First-principles data

Compound & Symmetry & System & expt. & Theory & Remark & Result \\
\hline
ZrTi3N4 & Pmmm & - & - & r2SCAN meta-GGA & - & cell length a 3.067 Å; b lattice parameter 4.349 Å; lattice parameter c 6.141 Å \\
MgZn2-type HfAl$_{2}$ & - & - & a = 5.23, c = 8.651 Å (Zn2Mg type) & LAK & - & cell length a 5.257 Å; lattice parameter c 8.700 Å \\
Sr2Au3Ag4 & Fmmm & +0.75% uniaxial strain along [001] & - & r2SCAN meta-GGA & - & cell length a 5.551 Å; b lattice parameter 9.688 Å; lattice parameter c 14.58 Å; crystal density 10.14 g/cm^3; mean nearest-neighbor separation 2.883 Å; shortest Sr nearest-neighbour distance 3.272 Å \\
farringtonite (Mg$_{3}$(PO$_{4}$)$_{2}$) & - & - & a = 5.079 Å (298 K, powder XRD, on the paper's own axes) & r2SCAN+rVV10 & - & cell length a 5.082 Å; b lattice parameter 8.169 Å; lattice parameter c 8.815 Å; unit-cell angle β 121.25 degrees \\
monoclinic CuP$_{2}$ & P2$_{1}$/c & - & a = 5.8, b = 4.806, c = 7.526 Å (X-ray diffraction, on the paper's own axes) & revPBE & - & cell length a 5.849 Å; b lattice parameter 4.863 Å; lattice parameter c 7.602 Å; unit-cell angle β 112.55 degrees \\
tetragonal Cu$_{3}$SiTe$_{4}$ & I$\bar{4}$2m & - & - & r2SCAN meta-GGA & - & cell length a 5.883 Å; lattice parameter c 11.85 Å \\
tetragonal Zr$_{4}$PtCu & P4/mmm & - & - & r2SCAN meta-GGA & - & cell length a 3.302 Å; lattice parameter c 10.86 Å; crystal density 8.747 g/cm^3; mean nearest-neighbor separation 2.877 Å; average bond length from Cu to its 8 closest atoms 2.874 Å \\
fcc VH$_{2}$ & - & point defect Sn$_{\mathrm{V}}$, 1-in-16 replacement & - & r2SCAN meta-GGA & doubtful & cell length a 4.348 Å; average distance from the dopant site to its 8 nearest neighbors 2.456 Å; ΔV$_{atom}$/V$_{atom}$ 11.92 % \\
trigonal Ni$_{2}$CuIn$_{2}$ & P$\bar{3}$m1 & - & - & GGA-PBEsol & - & cell length a 4.119 Å; lattice parameter c 5.282 Å \\
Ru2Cu7Al3 & I-4m2 & +2% biaxial strain in the (001) plane & - & r2SCAN meta-GGA & - & cell length a 3.759 Å; lattice parameter c 21.28 Å; crystal density 8.037 g/cm^3; mean nearest-neighbor separation 2.549 Å; shortest Cu nearest-neighbour distance 2.514 Å; longest Cu bond length in the first coordination shell 2.663 Å \\
monoclinic LiN$_{3}$ & C2/m & - & a = 5.627, b = 3.319, c = 4.979 Å (on the paper's own axes) & SCAN & - & cell length a 5.513 Å; b lattice parameter 3.286 Å; lattice parameter c 4.825 Å; unit-cell angle β 104.59 degrees \\
monoclinic RbBiGeS$_{4}$ & P2$_{1}$/c & - & - & PBE0 & - & cell length a 6.700 Å; b lattice parameter 7.000 Å; lattice parameter c 18.227 Å; unit-cell angle β 107.85 degrees \\
hexagonal SnHgSeTe & P$\bar{6}$m2 & - & - & r2SCAN+rVV10 & - & cell length a 4.913 Å; lattice parameter c 13.43 Å; crystal density 6.220 g/cm^3; mean nearest-neighbor separation 2.813 Å \\
monoclinic Zn$_{3}$In$_{2}$Ge$_{3}$N$_{8}$ & Pm & point defect O$_{\mathrm{N}}$ (site 2 of 8), 1-in-16 replacement & - & r2SCAN meta-GGA & - & cell length a 5.763 Å; b lattice parameter 3.265 Å; lattice parameter c 10.74 Å; average distance from the dopant site to its 4 nearest neighbors 2.114 Å; ΔV$_{atom}$/V$_{atom}$ 1.536 % \\
C15 Mg$_{2}$Gd & - & - & a = 8.575 Å (Cu2Mg type) & GGA-PBEsol & - & cell length a 8.507 Å; crystal density 4.441 g/cm^3; mean nearest-neighbor separation 3.181 Å \\
tetragonal ZnIn$_{2}$SnAs$_{4}$ & I$\bar{4}$2m & - & - & GGA-PBEsol & - & cell length a 5.964 Å; lattice parameter c 11.99 Å; crystal density 5.557 g/cm^3; mean nearest-neighbor separation 2.527 Å \\
monoclinic TlCr$_{5}$Se$_{8}$ & C2/m & - & a = 18.699, b = 3.594, c = 8.942 Å (diffraction, on the paper's own axes) & HSEsol & - & cell length a 18.717 Å; b lattice parameter 3.625 Å; lattice parameter c 8.962 Å; unit-cell angle β 105.24 degrees \\
tetragonal LuNi$_{2}$B$_{2}$C & I4/mmm & - & a = 3.472 Å (298 K) & DFT-LDA & - & cell length a 3.395 Å; lattice parameter c 10.367 Å \\
orthorhombic ScRhGe & Pnma & point defect Hf$_{\mathrm{Sc}}$, 1-in-8 replacement & - & r2SCAN meta-GGA & - & cell length a 6.530 Å; b lattice parameter 4.099 Å; lattice parameter c 7.435 Å; average distance from the dopant site to its 16 nearest neighbors 3.102 Å; ΔV$_{atom}$/V$_{atom}$ -0.311 % \\
monoclinic Ti$_{3}$Co$_{2}$PtSi$_{3}$ & Cm & +3% uniaxial deformation along [001] & - & r2SCAN meta-GGA & - & cell length a 13.05 Å; b lattice parameter 3.820 Å; lattice parameter c 5.522 Å; crystal density 6.667 g/cm^3; mean nearest-neighbor separation 2.357 Å; shortest Pt nearest-neighbour distance 2.453 Å \\
rhombohedral MnGa & R$\bar{3}$m & - & a = 12.605, c = 8.042 Å (single crystal, single-crystal X-ray diffraction) & r2SCAN meta-GGA & - & cell length a 12.68 Å; lattice parameter c 7.973 Å \\
CsTa3O6(SeO3)2 & P-3m1 & - & a = 5.515, c = 10.571 Å (293 K, diffraction) & HSE06+D3 & - & cell length a 5.522 Å; lattice parameter c 10.400 Å \\
tetragonal GaNbO$_{4}$ & I$\bar{4}$ & point defect Ge$_{\mathrm{Ga}}$, 1-in-4 replacement & - & GGA-PBEsol & - & cell length a 5.984 Å; lattice parameter c 8.480 Å; average distance from the dopant site to its 4 nearest neighbors 1.877 Å; ΔV$_{atom}$/V$_{atom}$ 1.379 % \\
trigonal InGaP$_{2}$ & P3m1 & -0.75% uniaxial deformation along [1$\bar{1}$00] & - & r2SCAN meta-GGA & - & cell length a 3.981 Å; lattice parameter c 6.627 Å; crystal density 4.478 g/cm^3; mean nearest-neighbor separation 2.409 Å; shortest Ga nearest-neighbour distance 2.361 Å; longest Ga bond length in the first coordination shell 2.425 Å \\
rhombohedral MgHg$_{2}$ZnTe$_{4}$ & R3m & R3m ordering, 20% unlike pairs & - & HSE06 hybrid DFT & - & cell length a 4.549 Å; lattice parameter c 44.65 Å; crystal density 6.234 g/cm^3; mean nearest-neighbor separation 2.766 Å \\
In2GaAlN4 & I-4 & - & - & GGA-PBEsol & - & cell length a 4.732 Å; lattice parameter c 9.280 Å; crystal density 6.111 g/cm^3; mean nearest-neighbor separation 1.971 Å \\
trigonal Cd$_{2}$Zn$_{2}$SeTe$_{3}$ & P3m1 & point defect Bi$_{\mathrm{Te}}$ (site 2 of 3), 1-in-12 replacement & - & r2SCAN meta-GGA & - & cell length a 4.367 Å; lattice parameter c 14.69 Å; average distance from the dopant site to its 4 nearest neighbors 2.782 Å; ΔV$_{atom}$/V$_{atom}$ 0.086 % \\
rhombohedral Ag$_{2}$O & R$\bar{3}$m & (0001)-plane biaxial strain: +3.6% & unstrained Ag2O (cubic, Pn-3m): density 7.2 g/cm³ (298 K) & r2SCAN meta-GGA & - & cell length a 3.259 Å; lattice parameter c 28.72 Å; crystal density 8.737 g/cm^3; mean nearest-neighbor separation 2.317 Å; shortest O nearest-neighbour distance 2.296 Å; longest O bond length in the first coordination shell 2.360 Å \\
hexagonal MgAu$_{2}$Ga & P6$_{3}$/mmc & (11$\bar{2}$0)-plane biaxial strain: +1.5% & unstrained MgAu2Ga (P63/mmc): a = 4.402, c = 8.54 Å (297 K, diffraction) & r2SCAN meta-GGA & - & cell length a 4.412 Å; lattice parameter c 8.830 Å; crystal density 11.05 g/cm^3; mean nearest-neighbor separation 2.701 Å; shortest Ga nearest-neighbour distance 2.639 Å; longest Ga bond length in the first coordination shell 2.685 Å \\
zinc blende InSb & F$\bar{4}$3m & under 3 GPa pressure & InSb (cubic, F-43m) at ambient pressure: density 5.775 g/cm³ (300 K); InSb (sphalerite, F-43m) at ambient pressure: a = 6.479 Å (298 K) & r2SCAN meta-GGA & - & cell length a 6.428 Å; crystal density 5.918 g/cm^3; mean nearest-neighbor separation 2.783 Å; shortest In nearest-neighbour distance 2.783 Å; longest In bond length in the first coordination shell 2.783 Å; dilatation ΔV/V -5.862 % \\
monoclinic Mg$_{2}$CdZnS$_{4}$ & Cm & under 6 GPa pressure & - & r2SCAN meta-GGA & - & cell length a 6.752 Å; b lattice parameter 11.66 Å; lattice parameter c 12.84 Å; crystal density 3.549 g/cm^3; mean nearest-neighbor separation 2.341 Å; shortest Mg nearest-neighbour distance 2.365 Å \\
trigonal Ru$_{3}$Ir & P3m1 & - & - & GGA-PBEsol & - & cell length a 2.700 Å; lattice parameter c 25.66 Å; crystal density 15.23 g/cm^3; mean nearest-neighbor separation 2.631 Å; shortest Ru nearest-neighbour distance 2.599 Å; longest Ru bond length in the first coordination shell 2.700 Å \\